{"compound": "CrN", "space_group": "P-6m2", "system": "on the lattice of MoN", "method": "hybrid DFT (HSE06)", "density of states within about 0.2 eV of the Fermi level [states/eV per atom]": 0.145, "spin polarisation near the Fermi level [%]": 100, "largest spin moment on one atom [μB]": 1.266, "experiment": "unstrained CrN (NaCl type): ordered moment = 2.4 μB (for Cr, low temperature, neutron diffraction)"}
{"compound": "Na2NiO2", "space_group": "R-3m", "system": "on the lattice of Ag2NiO2", "method": "HISS", "remark": "doubtful: it relaxed to a cell whose proportions differ from the given one's by over 8%", "density of states within about 0.2 eV of the Fermi level [states/eV per atom]": 0.186, "spin polarisation near the Fermi level [%]": 80.99, "largest spin moment on one atom [μB]": 1.693}
{"compound": "La3Al2", "space_group": "Immm", "system": "on the lattice of La3In2", "method": "SG4", "density of states within about 0.2 eV of the Fermi level [states/eV per atom]": 0.897}
{"compound": "Sr-La-Ag compound SrLa5Ag6", "system": "(010)-oriented film, ≈8-Å-thick layer, film plane {110} in the underlying cubic frame, outermost Ag exchanged for Au", "method": "MS-PBEl", "density of states within about 0.2 eV of the Fermi level [states/eV per atom]": 0.919}
{"compound": "Pt-Pd compound Pt3Pd5", "space_group": "R-3m", "method": "OFR2", "density of states within about 0.2 eV of the Fermi level [states/eV per atom]": 1.995}
{"compound": "La4AsPI4", "space_group": "C2/m", "system": "lattice fixed to that of La4AsPBr4", "method": "rev-vdW-DF2", "density of states within about 0.2 eV of the Fermi level [states/eV per atom]": 0.315}
{"compound": "Hf2Ir3Ni3", "space_group": "Pmmm", "system": "+0.75% biaxial strain in the (010) plane", "method": "MS-PBEl", "density of states within about 0.2 eV of the Fermi level [states/eV per atom]": 0.814}
{"compound": "LuCuGe (lutetium copper germanide)", "space_group": "P6_3/mmc", "system": "lattice fixed to that of LuCuSi", "method": "DFT-PBEsol", "density of states within about 0.2 eV of the Fermi level [states/eV per atom]": 0.342}
{"compound": "Ta3WN4", "space_group": "P-6m2", "method": "r²SCAN-L", "density of states within about 0.2 eV of the Fermi level [states/eV per atom]": 0.301}
{"compound": "WHf2S4Se2", "space_group": "P3m1", "method": "DFT (LDA)", "density of states within about 0.2 eV of the Fermi level [states/eV per atom]": 0.246}
{"compound": "Mg-Sc-Li compound Mg2Sc2Li", "space_group": "I4/mmm", "method": "DFT (LDA)", "density of states within about 0.2 eV of the Fermi level [states/eV per atom]": 1.050}
{"compound": "SrTi2HfO6 (strontium titanium hafnium oxide)", "space_group": "P-6m2", "method": "rMS-RPBEl", "density of states within about 0.2 eV of the Fermi level [states/eV per atom]": 0.681, "spin polarisation near the Fermi level [%]": 87.48, "largest spin moment on one atom [μB]": 0.870}
{"compound": "Cr8N (chromium nitride)", "space_group": "Fm-3m", "method": "hybrid DFT (HSE06)", "density of states within about 0.2 eV of the Fermi level [states/eV per atom]": 0.866}
{"compound": "Sr2Zn4AlInSi2", "space_group": "C2", "method": "DFT-PBEsol", "density of states within about 0.2 eV of the Fermi level [states/eV per atom]": 0.222}
{"compound": "InB3Sb2As2", "space_group": "R3m", "method": "hybrid DFT (HSE06)", "density of states within about 0.2 eV of the Fermi level [states/eV per atom]": 0.035}
{"compound": "Cu-Li compound CuLi", "space_group": "Pm-3m", "system": "lattice fixed to that of PdLi", "method": "HSE12s+SOC", "density of states within about 0.2 eV of the Fermi level [states/eV per atom]": 0.257, "mean Fermi velocity [10⁵ m/s]": 10.87}
{"compound": "NiCuSb2", "space_group": "P-3m1", "system": "-2% biaxial strain in the (11-20) plane", "method": "hybrid DFT (HSE06)", "density of states within about 0.2 eV of the Fermi level [states/eV per atom]": 0.271, "mean Fermi velocity [10⁵ m/s]": 9.470, "energy relative to the unstrained cell [meV/atom]": 7.935, "mean in-plane stress, positive in tension [GPa]": -3.526}
{"compound": "distrontium iridium tetroxide", "space_group": "I4/mmm", "system": "pressurized to 15 GPa", "method": "DFT (LDA)", "density of states within about 0.2 eV of the Fermi level [states/eV per atom]": 0.436}
{"compound": "Zr4GaCdC2", "space_group": "P-6m2", "method": "WC", "density of states within about 0.2 eV of the Fermi level [states/eV per atom]": 0.573}
{"compound": "Sn3SSe2Te3", "space_group": "P3m1", "method": "rev-vdW-DF2", "density of states within about 0.2 eV of the Fermi level [states/eV per atom]": 0.426}
{"compound": "Y4CNS2", "space_group": "P2/m", "system": "+0.8% biaxial strain in the (001) plane", "method": "DFT (r2SCAN)", "density of states within about 0.2 eV of the Fermi level [states/eV per atom]": 0.212, "energy relative to the unstrained cell [meV/atom]": 1.814, "mean in-plane stress, positive in tension [GPa]": 1.958}
{"compound": "iron monosilicide", "space_group": "Pm-3m", "method": "DFT (r2SCAN)", "density of states within about 0.2 eV of the Fermi level [states/eV per atom]": 0.326, "mean Fermi velocity [10⁵ m/s]": 1.711, "shear modulus (Hill average) [GPa]": 130.7, "Young's modulus (Hill average) [GPa]": 337.7, "elastic constant C11 [GPa]": 495.3, "elastic constant C12 [GPa]": 157.5, "experiment": "FeSi (P213): shear modulus = 116.5 GPa (ultrasonic interferometry with synchrotron X-rays), Young's modulus = 310 GPa"}
{"compound": "Hf4C2AsSe", "space_group": "P-6m2", "method": "DFT (r2SCAN)", "density of states within about 0.2 eV of the Fermi level [states/eV per atom]": 0.314}
{"compound": "V2RhSi2 (vanadium rhodium silicide)", "space_group": "P4/mbm", "system": "lattice fixed to that of Ti2RhSi2", "method": "optB88-vdW", "density of states within about 0.2 eV of the Fermi level [states/eV per atom]": 0.676, "spin polarisation near the Fermi level [%]": 34.39, "largest spin moment on one atom [μB]": 0.719}
{"compound": "MnCr2B4 (manganese chromium boride)", "space_group": "Immm", "method": "DFT-PBEsol", "density of states within about 0.2 eV of the Fermi level [states/eV per atom]": 0.642, "spin polarisation near the Fermi level [%]": 1.13, "largest spin moment on one atom [μB]": 1.305}
{"compound": "Ag-Pt-Cu-Al compound AgPtCuAl5", "space_group": "P4mm", "system": "-1.5% uniaxial deformation along [001]", "method": "WC", "density of states within about 0.2 eV of the Fermi level [states/eV per atom]": 0.301}
{"compound": "V-Ni compound V7Ni", "space_group": "Im-3m", "method": "WC", "density of states within about 0.2 eV of the Fermi level [states/eV per atom]": 1.241}
{"compound": "CrCu5", "space_group": "Cmmm", "method": "DFT (LDA)", "remark": "not the ground state", "density of states within about 0.2 eV of the Fermi level [states/eV per atom]": 0.530, "spin polarisation near the Fermi level [%]": 5.63, "largest spin moment on one atom [μB]": 3.029}
{"compound": "YFeIrSi2 (yttrium iron iridium silicide)", "space_group": "I-4m2", "method": "DFT (r2SCAN)", "density of states within about 0.2 eV of the Fermi level [states/eV per atom]": 0.408}
{"compound": "ScGeSe3", "space_group": "Cmc2_1", "system": "+1% biaxial strain in (010), no Poisson relaxation", "method": "r²SCAN+rVV10", "density of states within about 0.2 eV of the Fermi level [states/eV per atom]": 0.241, "energy relative to the unstrained cell [meV/atom]": 1.894, "mean in-plane stress, positive in tension [GPa]": 1.266}
{"compound": "Hg3SnSe2Te2", "space_group": "P4mm", "method": "MS0", "density of states within about 0.2 eV of the Fermi level [states/eV per atom]": 0.396}
{"compound": "HfVO4 (hafnium vanadium oxide)", "space_group": "Pmmm", "system": "(001) slab, thickness t = 10.0 Å", "method": "DFT (LDA)", "density of states within about 0.2 eV of the Fermi level [states/eV per atom]": 0.311, "spin polarisation near the Fermi level [%]": 99.99, "largest spin moment on one atom [μB]": 1.230}